Simulation summary

BiGaPd2Zr2 in P-4m2, temperature: 300 / Boltzmann equation in r2SCAN / mean lattice thermal conductivity in r2SCAN at 300 K: 8.29 W/(m K)
MnS2 in Pa-3 / HSE06 / largest spin moment on one atom: 1.131 μB; vs observed: MnS2 (pyrite, Pa-3): ordered moment = 5 μB (for Mn)
ClO3Rb in R3m / SevenNet-0 (machine-learned potential) / volume: 19.5 Å³/atom; vs observed: volume = 17.51 Å³/atom (diffraction)
1T-HfS2 in P-3m1, sheet, 1 layer / PBE+D3(BJ) / cleavage energy: 0.40 J/m2
Bi4Nb in P4/mcc / r2SCAN+rVV10 / volume: 30.0 Å³/atom
BNi in Cmcm, +3% biaxial strain parallel to (001), zero out-of-plane strain / PBEsol / mean distance to the nearest neighbour: 1.976 Å / shortest distance from Ni to its first shell of neighbours: 2.155 Å / longest distance from Ni to its first shell of neighbours: 2.191 Å
GeLu2MgO6 in P2_1/c / PBE / energy of formation: -2.80 eV/atom
CoCs2I4 in Pnma / r2SCAN / theoretical least direct gap: 1.88 eV